Laboratory data

By experiment, one obtains for C12H8CuIN2 (P-1, Z = 2, 293 K, diffraction) a unit cell volume of 566.5 Å³.
Measurements on Mo3Si (A15, Pm-3n, 8 atoms per cell) yield a unit cell volume of 116.8 Å³.
Measurements on TmMnO3 (hexagonal ferroelectric, P63cm, 30 atoms per cell, powder, 300 K, diffraction) yield a unit cell volume of 366.1 Å³.
Measurements on LiCdVF6 (P-31c, Z = 2, powder X-ray diffraction) yield a unit cell volume of 217 Å³.
By experiment, one obtains for H12PdC4S2Cl2 (P21/c, 42 atoms per cell, 98 K, diffraction) a unit cell volume of 479.5 Å³.
Measurements on Cs2NaSbCl6 (cubic, Fm-3m, Z = 4, powder X-ray diffraction) yield a unit cell volume of 1249 Å³.
By experiment, one obtains for LiGa (NaTl type, Fd-3m, Z = 8, 300 K) a unit cell volume of 237.8 Å³.
Measurements on Rh2CoSn (tetragonal, I4/mmm, 8 atoms per cell, 293 K) yield a unit cell volume of 116.9 Å³.
By experiment, one obtains for KAgCO3 (Ibca, 48 atoms per cell, diffraction) a unit cell volume of 692.1 Å³.
By experiment, one obtains for Ca5(PO4)3Cl (apatite type, P63/m, 42 atoms per cell) a unit cell volume of 540.6 Å³.
Measurements on NiS (millerite, R3m, hexagonal axes, 18 atoms per cell) yield a unit cell volume of 252.1 Å³.
Measurements on FeTe (P4/nmm, Z = 2, 300 K, powder XRD) yield a unit cell volume of 91.76 Å³.
Measurements on BaHo2CoO5 (Pnma, Z = 4, single crystal, single-crystal X-ray diffraction) yield a unit cell volume of 495.1 Å³.
Measurements on HgSe (zinc blende, F-43m, 8 atoms per cell, 300 K) yield a unit cell volume of 223.6 Å³.
By experiment, one obtains for HgTh2 (CuAl2 type, I4/mcm, Z = 4) a unit cell volume of 349.6 Å³.
By experiment, one obtains for NdCuSe2 (P21/c, Z = 4, diffraction) a unit cell volume of 348.9 Å³.
By experiment, one obtains for PbS (rock salt, Fm-3m, Z = 4, 1.2 K, neutron powder diffraction) a unit cell volume of 206.2 Å³.
By experiment, one obtains for Pr2ReO5 (tetragonal, eclipsed Re2O8 dimers, I4/m, Z = 4, single crystal, 300 K, single-crystal XRD) a unit cell volume of 462.3 Å³.
By experiment, one obtains for Na5NiSO2 (P4/mmm, 9 atoms per cell, diffraction) a unit cell volume of 170.9 Å³.
By experiment, one obtains for C12H10Hg (P21/c, Z = 2, 120 K, diffraction) a unit cell volume of 479.3 Å³.
Measurements on NaF (NaCl structure, Fm-3m, Z = 4, 293 K) yield a unit cell volume of 99.44 Å³.
By experiment, one obtains for BPH4NO4F (P213, 48 atoms per cell, 293 K, diffraction) a unit cell volume of 437.5 Å³.
By experiment, one obtains for KGaSb2 (Cmce, Z = 32, diffraction) a unit cell volume of 4092 Å³.
Measurements on PbMo6Se8 (rhombohedral, R-3, Z = 3, hexagonal axes) yield a unit cell volume of 945 Å³.
Measurements on SiC (hexagonal, P63mc, 12 atoms per cell, 300 K) yield a unit cell volume of 124.2 Å³.
Measurements on Cs2NaVF6 (12L elpasolite, Cs2NaCrF6 type, R-3m, hexagonal axes, Z = 6) yield a unit cell volume of 1034 Å³.
Measurements on Cs4U(NCS)8 (P4/n, Z = 2, single crystal, X-ray diffraction) yield a unit cell volume of 1597 Å³.
Measurements on Ce3Co29Si4B10 (P4/nmm, Z = 2, diffraction) yield a unit cell volume of 987.5 Å³.
Measurements on C2H3ON (R3c, hexagonal axes, 126 atoms per cell, 293 K, diffraction) yield a unit cell volume of 1208 Å³.
Measurements on Fe5Si3 (hexagonal P6_3/mcm, P63/mcm, 16 atoms per cell, 298 K, zero-pressure value of quadratic fit to compression data, ADXRD in DAC) yield a unit cell volume of 187.4 Å³.
By experiment, one obtains for V2Te2H16C5N2O10 (P-1, 74 atoms per cell, 100 K, diffraction) a unit cell volume of 764 Å³.
By experiment, one obtains for C7H7BBr2O4 (P-1, 42 atoms per cell, 293 K, diffraction) a unit cell volume of 533.2 Å³.